V2MoFe (P4/mmm) by r2SCAN => unscreened plasma energy of free electrons 5.63 eV, least unscreened plasma energy over polarisations 5.57 eV, lowest plasmon 10.86 eV, sunlight absorbed by an opaque piece 38 %, daylight through a 10 nm film 13 %, width of hyperbolic range 0.00 eV
KClF4 (I4/mcm) by r2SCAN => nearest neighbours (Cl–F) 1.82 Å, nearest neighbours (K–F) 2.72 Å
A15 V3Au, -1% uniaxial deformation along [001] by r2SCAN => volume 14.1 Å³ per atom [lab value: unstrained V3Au (Pm-3m): volume = 15.57 Å³/atom (diffraction)]
HfZr2GeO8 (Cmmm) by PBEsol => volume 11.8 Å³ per atom
NbMnB3 (Cmcm) by r2SCAN => resistivity times mean free path along worst axis 30.8 ×10⁻¹⁶ Ω m²
YPd9Sn2 (P4/mmm) by r2SCAN => states at Fermi level with spin-orbit coupling 0.16 per eV per atom
Tl2TcBr4Cl2 (C2/m) by r2SCAN+rVV10 => field gradient Vzz (Br) 27.5 ×10²¹ V/m², field gradient's asymmetry (Br) 0.12, quadrupole coupling size (Br) 205 MHz, highest NQR line (Br) 103 MHz, field gradient Vzz (Cl) 13.1 ×10²¹ V/m², field gradient's asymmetry (Cl) 0.01
Lu3B5O12 (Pmna), carbon substituting for oxygen (C_{O}), 4g (0.25, 0.66, 0.25) by r2SCAN with HSE06 band edges (remark: further charges may be stable) => emission width at 300 K (electron capture at charge 0) 0.90 eV